{"formula": "USi2 (I41/amd, Z = 4)", "source": "measured", "volume of the unit cell": "217.7 Å³, or 18.14 Å³ per atom"}